Computed values

Formula, Symmetry, System, Method, Remark, Result, experimental value
Sr2NpO5, #15, -, HSE06, -, calculated Eg (direct) 4.10 eV, -
Am5Ru2O12, #12, -, r2SCAN, -, atomic volume 13.8 Å^3/atom, -
Nb3In, #223, "W at the Nb position, 1 of 24 replaced", BEEF-vdW, -, density of states within about 0.4 eV of the Fermi energy 1.306 states/eV per atom, -
Ti2Si5C7, #160, (0001) plane strained biaxially by -0.75%, PBEsol, -, atomic volume 10.9 Å^3/atom, -
"amorphous germanium-antimony-tellurium-selenium (22 at.% Ge, 20 at.% Sb, 33 at.% Te and 25 at.% Se)", -, -, r2SCAN+rVV10, a learned potential made the glass; its conductivities tend to be high, Cahill-Pohl minimum thermal conductivity at room temperature 0.26 W m⁻¹ K⁻¹; Cahill–Pohl κ_min(T → ∞) 0.26 W m⁻¹ K⁻¹; longitudinal speed of sound 2.29 km s⁻¹; shear-wave velocity VS 1.23 km s⁻¹, -
CrFePt6, P4/mmm, -, PBEsol, -, atomic volume 14.4 Å^3/atom, -
Ba2Nb5O9, #123, -, PBEsol+DMFT, -, largest long-lived d-shell local moment in the paramagnetic state 0.149 Bohr magnetons; max. d-shell μ_inst 1.551 Bohr magnetons; quasiparticle mass renormalization 1.155, -
Cu2IrIn, P4/mmm, -, r2SCAN, -, average Bader charge of Cu 0.07 e; average Bader charge of Ir -0.85 e; average Bader charge of In 0.70 e, -
Nb2C(011) [Pnma] grown on ScF3(100) [Pm-3m], -, -, r2SCAN+rVV10, this method failed a lab check: work of separation, work per unit area to separate the interface into two free surfaces 1.34 J m-2, -
CePd3As2, C2/m, -, r2SCAN, -, formation energy from the elements -0.89 eV per atom, -
Ti3InN, #12, -, r2SCAN, -, orbital-resolved DOS at EF for Ti 3d (eV⁻¹ per Ti atom) 0.86; orbital-resolved DOS at EF for In 5s (eV⁻¹ per In atom) 0.024; orbital-resolved DOS at EF for In 5p (eV⁻¹ per In atom) 0.21; orbital-resolved DOS at EF for N 2p (eV⁻¹ per N atom) 0.051, -
C28H22O2S4, #14, -, HSE06+D3(BJ), doubtful: the cell isn't fully relaxed, calculated min. direct gap 1.960 eV; orientationally averaged effective hole mass (harmonic average) 1.569 m_0, -
Na2TiS3, #12, -, r2SCAN, -, hole effective mass along the a axis 0.37 m_0; hole mass along the b-axis 0.89 m_0; hole effective mass perpendicular to the ab plane 6.8 m_0, -
Na2Cu2TeO6, #12, -, r2SCAN, -, formation energy from the elements -1.28 eV per atom, -
ordered BaPt2In1.5Ga0.5, #115, -, TM, -, atomic volume 23.2 Å^3/atom, -
W(110) [Pm-3n] grown on Bi12GeO20(110) [I23], -, -, r2SCAN+rVV10, -, smallest cross-interface atomic separation 1.84 Å; interface dipole barrier 1.00 eV, -
Y4HfAs5, #87, -, r2SCAN, -, orbital-resolved DOS at EF for Y 4d (eV⁻¹ per Y atom) 0.26; orbital-resolved DOS at EF for Hf 5d (eV⁻¹ per Hf atom) 0.46; orbital-resolved DOS at EF for As 4s (eV⁻¹ per As atom) 0.002; orbital-resolved DOS at EF for As 4p (eV⁻¹ per As atom) 0.073, -
single-layer ZrNCl in contact with Ta(111), -, -, r2SCAN+rVV10, -, Wad (unrelaxed) 0.979 J m-2; interlayer spacing at the contact 2.32 Å; contact work function 3.91 eV; ΔE_vac on adding the sheet 0.608 eV, -
tetragonal AgGaS2, -, (110) plane strained biaxially by -3%, HSE06, -, atomic volume 21.1 Å^3/atom, unstrained AgGaS2 (I-42d): volume 21.15 Å³/atom (diffraction)
BaAlGeF, #129, at a temperature of 300 K, r2SCAN, -, lattice heat conductivity 5.9 W m⁻¹ K⁻¹; lattice contribution to thermal conductivity in the isotopically pure limit 6.1 W m⁻¹ K⁻¹; lattice thermal conductivity including grain-boundary scattering (100 nm grains) 4.1 W m⁻¹ K⁻¹; thermal diffusivity of the lattice 3.4 mm²/s; CV/V 1.75 MJ/(m³ K); heat-capacity-weighted relative anharmonic linewidth (% of phonon frequency) 1.3, -
C11H9N5O8, #9, -, r2SCAN+rVV10, -, atomic volume 9.3 Å^3/atom, -
AlGeSe, #166, -, vdW-DF-cx, -, total magnetic moment per atom 0.00 μ_B/atom, -
ZnAl2Se4, #82, Se interstitial, r2SCAN with HSE06 band edges, -, (2+/1+) CTL above the VBM 0.88 eV; (2+/1+) CTL below the CBM 2.42 eV; (1+/0) CTL above the VBM 0.90 eV; donor ionization energy (1+/0) 2.40 eV; (0/2-) CTL above the VBM 2.89 eV; (0/2-) CTL below the CBM 0.41 eV, -
Sc3PtGa2, #123, -, r2SCAN, -, atomic volume 18.4 Å^3/atom, -
Lu5ScIrO12, P1, -, r2SCAN, -, formation energy from the elements -3.23 eV per atom, -
Bi2WO4(TeO3)2, C2/c, "F on O's site, site 8f at 0.22 -0.0 0.45", HSE06, -, (1+/1-) CTL above the VBM 2.88 eV; (1+/1-) CTL below the CBM 1.02 eV, -
ThHg2Cd, #225, -, r2SCAN, -, number of electrons in occupied 4d states per Cd atom 10; normalized first moment of the occupied Cd 4d projected density of states about EF -9.25 eV, -
La2PdO4, #130, -, r2SCAN shifted to the HSE06 gap, -, direct absorption onset at α = 1 μm⁻¹ 3.51 eV; calculated optical absorption onset relative to Eg 0.25 eV; direct absorption onset at α = 10 μm⁻¹ 3.98 eV; direct absorption coefficient at 589 nm 0.00 per μm; ideal solar cell efficiency for a 0.5 μm thick absorber with direct absorption only 1.2 %, -
Ruddlesden-Popper Sr2FeO4, -, -, r2SCAN+U, -, resistivity–mean free path product along the worst axis 434 ×10⁻¹⁶ Ω m²; degree of spin polarization of the current 100 %, -
Cr2NiB2, Immm, -, r2SCAN, without LO-TO splitting, ω_max(Γ) 866 cm⁻¹, -
YFeB, P4/nmm, -, r2SCAN+rVV10, -, "volume dependence of the magnetic moment, ∂ln m/∂ln V 0.43; bulk modulus (K) 86.2 GPa", -
Bi2S3, #166, -, HSE06 with spin–orbit coupling, -, "S (undoped, 300 K) -516 uV/K; S (undoped, 600 K) -227 uV/K; S (undoped, 900 K) -144 uV/K", -